{"formula": "Si(111) with a PtSi overlayer, with interfacial Li", "xc": "r2SCAN with HSE06 band edges", "remark": "this method failed its lab check", "n-type barrier height [eV]": 0.63, "p-type barrier height [eV]": 0.49}
{"formula": "NpCoBeP2", "sg": "I-4m2, No. 119", "xc": "r2SCAN", "neptunium site moment [Bohr magnetons]": 3.48, "cobalt site moment [Bohr magnetons]": -0.13, "phosphorus site moment [Bohr magnetons]": -0.04}
{"formula": "CeAuGe", "sg": "P6_3mc, No. 186", "case": "-1.6% biaxial strain in the (11-20) plane", "xc": "PET-OMat-S (machine-learned potential)", "average volume per atom [Å^3/atom]": 22.5, "experiment": "unstrained CeAuGe (P63mc): volume = 22.79 Å³/atom (diffraction)"}
{"formula": "ordered Ga0.5Al0.5Te", "sg": "P-6m2, No. 187", "case": "p-type conduction", "xc": "r2SCAN with spin–orbit coupling", "remark": "The undoped crystal's own electrons and holes change the coefficient by 10 μV/K or more up to 10¹⁸ per cm³ at 900 K, and the second set's often at heavier doping and lower temperature too. Those values hang on the gap, and on giving electrons and holes the same relaxation time. r2SCAN usually makes a gap too narrow. HSE06 gives these bands a gap of 1.10 eV", "thermopower S with 1e+18 carriers/cm³ at 300 K [uV/K]": 385, "thermopower S with 1e+19 carriers/cm³ at 300 K [uV/K]": 198, "thermopower S with 1e+20 carriers/cm³ at 300 K [uV/K]": 65}
{"formula": "HfNI", "sg": "R-3m", "xc": "r2SCAN with spin–orbit coupling", "remark": "The undoped crystal's own electrons and holes change the coefficient by 10 μV/K or more up to 10¹⁸ per cm³ at 900 K, and the second set's often at heavier doping and lower temperature too. Those values hang on the gap, and on giving electrons and holes the same relaxation time. r2SCAN usually makes a gap too narrow. HSE06 gives these bands a gap of 1.32 eV", "S (undoped, 600 K) [uV/K]": 146, "S (undoped, 900 K) [uV/K]": 76}
{"formula": "Rb2Pb2S3", "sg": "C2/c, No. 15", "xc": "r2SCAN+rVV10 shifted to the HSE06 gap", "static refractive index n(0)": 2.36, "high-frequency dielectric constant": 5.56, "refractive index at 589 nm": 2.56, "static electronic birefringence": 0.197, "birefringence Δn at 589 nm": 0.253, "direct absorption onset at α = 1 μm⁻¹ [eV]": 2.78}
{"formula": "amorphous Si28Sb9Te63", "xc": "r2SCAN with HSE06's shift", "remark": "a learned potential made the glass", "refractive index at 1550 nm": 3.195}
{"formula": "Ta2Ti5", "sg": "I4/mmm, No. 139", "xc": "PBEsol", "K_0 [GPa]": 132}
{"formula": "CsYSTe", "sg": "R3m, No. 160", "xc": "vdW-DF-cx", "heat of formation [eV atom⁻¹]": -1.71}
{"formula": "ZnIn2GeN4", "sg": "I-42m, No. 121", "case": "p-type conduction", "xc": "r2SCAN with spin–orbit coupling", "remark": "The undoped crystal's own electrons and holes change the coefficient by 10 μV/K or more up to 10¹⁹ per cm³ at 900 K, and the second set's often at heavier doping and lower temperature too. Those values hang on the gap, and on giving electrons and holes the same relaxation time. r2SCAN usually makes a gap too narrow. HSE06 gives these bands a gap of 1.54 eV", "thermopower S with 1e+18 carriers/cm³ at 900 K [uV/K]": 17, "thermopower S with 1e+19 carriers/cm³ at 900 K [uV/K]": 584, "thermopower S with 1e+20 carriers/cm³ at 900 K [uV/K]": 412, "thermopower S with 1e+21 carriers/cm³ at 900 K [uV/K]": 223}
{"formula": "SrRh2O4", "sg": "Pmmn, No. 59", "case": "(010) surface plane, outermost layer half a plane of Sr, subsurface 2 O, from the bulk band edges", "xc": "r2SCAN", "surface ionization potential [eV]": 2.39}
{"formula": "Li5CdCu4", "sg": "Cmmm, No. 65", "xc": "PET-OMat-S (machine-learned potential)", "wavenumber of the lowest-lying optical phonon at the Brillouin zone centre (negative if imaginary) [1/cm]": 57.12}
{"formula": "YAlO3", "sg": "Cmcm, No. 63", "xc": "r2SCAN", "4d orbital population per Y atom (occupied states)": 1.1, "band center ε_4d − E_VBM of occupied Y states [eV]": -2.46, "3p orbital population per Al atom (occupied states)": 0.7, "band center ε_3p − E_VBM of occupied Al states [eV]": -3.18, "2p orbital population per O atom (occupied states)": 5.1, "band center ε_2p − E_VBM of occupied O states [eV]": -2.01}
{"formula": "TiO2(101) (anatase structure)/Ga(010) interface", "xc": "r2SCAN+rVV10", "remark": "this method failed a lab check: a work of adhesion's change between two substrates", "work of separation [J m⁻²]": 0.690, "interfacial work of adhesion (bounded above by 2γ of the metal) [J m⁻²]": 0.686, "contact angle (CA) [°]": 119}
{"formula": "φ-AgIn2", "sg": "I4/mcm, No. 140", "case": "neutral missing indium atom, In-rich", "xc": "r2SCAN", "unrelaxed defect formation energy [eV]": 0.82, "total moment difference (final − initial) [Bohr magnetons]": 0.0}
{"formula": "Ga2(HPO3)3", "sg": "P6_3/m, No. 176", "case": "at 300 K", "xc": "r2SCAN", "a-axis lattice thermal conductivity of a single 100 nm grain [W m⁻¹ K⁻¹]": 1.2, "b-axis lattice thermal conductivity of a single 100 nm grain [W m⁻¹ K⁻¹]": 1.2, "intragrain lattice thermal conductivity along c for a grain size of 100 nm [W m⁻¹ K⁻¹]": 4.2}